Formula, Space group, Case, Method, Remark, Result, measured
BaPbS2 (barium lead sulfide), P4/mmm, -, r2SCAN+rVV10, -, mean mass of the heavier carrier 0.25 mₑ, -
Mg3S5SeZn3, P3m1, "gold on the zinc site (Au_Zn) (site 3 of 3), substitution level 1/9", DFT (PBE), -, computed widest gap near the Fermi level 1.179 eV; computed gap between filled and empty levels 0.000 eV, -
Nb3Te, Pm-3n, -, isotropic Eliashberg theory in r2SCAN, -, superconducting temperature by isotropic Eliashberg theory 3.7 K, superconducting temperature = 2.5 K (A15)
FeCo2B3, Pnma, -, r2SCAN meta-GGA, -, volume 8 Å³/atom, -
TbCo12B6, R-3m, -, r2SCAN meta-GGA, -, density 8.34 g/cm³; energy above competing phases 20 meV/atom; states at Fermi level 0.58 per eV per atom, -
Rb2MnPdBr6 (rubidium manganese palladium bromide), P4/mbm, -, r2SCAN+U+rVV10, -, density 4.68 g/cm³; energy above competing phases 15 meV/atom, -
"diamond (C), doped with 10^18.82 cm⁻³ Be, grown at 1100 °C with 10^−1 bar of hydrogen, annealed at 700 °C", -, -, r2SCAN, "hydrogen from H2 or its compound with the anion, whichever gives it the lower chemical potential", supersaturation 3.65 eV, -
AlI6Sb, C2/m, -, r2SCAN+rVV10, -, computed band gap 2.2 eV, -
B2 NiSi, Pm-3m, -, "phonons alone in PBEsol, at 300 K", -, mean free path of electrons at 300 K 5.7 nm, -
Hf3TaC4 (hafnium tantalum carbide), Pm-3m, -, PET-OMAD-S (machine-learned potential), -, formation energy -1.0 eV/atom, -
rock-salt SbSc, -, at 1.5 GPa, BLYP, -, density of states within about 0.2 eV of the Fermi level 0.171 states/eV per atom; mean Fermi velocity 6.032 10⁵ m/s, -
BaGe2 (barium germanide), P-3m1, -, PET-OMAD-S (machine-learned potential), -, shear modulus (Hill average) 28.21 GPa; Young's modulus (Hill average) 70.11 GPa; elastic constant C11 84.62 GPa; elastic constant C12 25.80 GPa; elastic constant C13 30.89 GPa; elastic constant C33 66.06 GPa, -
2H-CSi, P6_3mc, starting from the wurtzite structure, DFT (PBEsol), -, lowest optical phonon at the zone centre (negative if imaginary) 253.3 cm⁻¹; mean lattice thermal conductivity at 300 K 485.0 W/(m K); lattice thermal conductivity across the c axis at 300 K 508.2 W/(m K); lattice thermal conductivity along the c axis at 300 K 438.5 W/(m K); mean lattice thermal conductivity at 300 K with a single isotope of each element 549.2 W/(m K), "CSi (4H, P63mc): thermal conductivity = 345 W/(m K) (single crystal, along c, 300 K, semi-insulating); CSi (6H, P63mc): thermal conductivity = 490 W/(m K) (single crystal, in the basal plane, 300 K, high purity); CSi (phase not stated): thermal conductivity = 500 W/(m K) (approximate)"
InGaS2 (indium gallium sulfide), P6_3mc, -, rev-vdW-DF2, -, density 4.25 g/cm³, -
MgIn2Se4, R-3m, -, r2SCAN meta-GGA, -, formation energy -0.9 eV/atom, -
Na2UO4 (sodium uranium oxide), Cmmm, -, r2SCAN meta-GGA, -, volume 16 Å³/atom, Na2UO4 (Pccn): volume = 14.49 Å³/atom (diffraction)
LuMnZrF9 (lutetium manganese zirconium fluoride), P3m1, -, r2SCAN meta-GGA, -, magnetic moment 0.4 μB/atom, -
PdAs (palladium arsenide), Pm-3m, -, r2SCAN meta-GGA, -, formation energy -0.1 eV/atom, -
Li-Ru-Ga compound LiRuGa2, Fm-3m, -, r2SCAN meta-GGA, -, width of the clear window above the lowest plasmon 0.00 eV; width of the hyperbolic range of photon energy 0.00 eV; chroma C* 2; lightness L* 82; redness a* 0.00; yellowness b* 2, -
KNbO3, Pm-3m, -, DFT (PBE), -, bulk modulus 176 GPa, KNbO3 (Amm2): bulk modulus = 142 GPa (high-pressure X-ray diffraction)
L12 Pt3Ti, -, -, r2SCAN meta-GGA, -, lowest optical phonon at the zone centre (negative if imaginary) 100.2 cm⁻¹, -
Pt-Au compound PtAu, P4/mmm, -, r2SCAN meta-GGA, -, bulk modulus 207 GPa, -
Ni-Cu-Ru compound NiCuRu, P3m1, -, DFT (PBEsol), without LO-TO splitting, highest zone-center phonon 276 cm-1, -
LiY2C (lithium yttrium carbide), P-3m1, -, r2SCAN meta-GGA, -, formation energy -0.3 eV/atom, -
Pa-Ni-Sn compound Pa8Ni6Sn, R-3, -, r2SCAN meta-GGA, -, bulk modulus 112 GPa, -
HgGaF4 (mercury gallium fluoride), P2/m, -, r2SCAN meta-GGA, -, density 5.91 g/cm³; energy above competing phases 30 meV/atom; cohesive energy 3.49 eV/atom, -
CILa, C2/m, -, r2SCAN meta-GGA, -, density 5.19 g/cm³; cohesive energy 5.37 eV/atom; states at Fermi level 0.32 per eV per atom, -
Bi2Sb4Te9, P-1, "selenium on the tellurium site (Se_Te) (site 3 of 5), substitution level 1/18", PBE+D3(BJ), -, substitution energy -0.2 eV, -
Mg-Rh-Au compound Mg2RhAu, Fm-3m, -, r2SCAN meta-GGA, -, density 9.15 g/cm³; cohesive energy 3.63 eV/atom; states at Fermi level 0.53 per eV per atom, -
Sr-Al compound SrAl5, P6/mmm, -, DFT (PBE), -, density 2.93 g/cm³; energy above competing phases 51 meV/atom; cohesive energy 3.27 eV/atom; states at Fermi level 0.42 per eV per atom, -
SrBeF4 (strontium beryllium fluoride), I4_1/a, -, r2SCAN0, -, magnetic moment 0.0 μB/atom, -
Ba2LuSbO6, Fm-3m, -, r2SCAN meta-GGA, -, formation energy -3.0 eV/atom, -